Cd2V2O7 (C2/m): theory against experiment

Heat capacity at 300 K. Calculations give 208.3 J/(K mol Cd2V2O7) with DFT (r2SCAN) and 210.5 J/(K mol Cd2V2O7) with DFT-PBEsol. In the lab it is 223 J/(mol K) (heat capacity, 320 K, differential scanning calorimetry).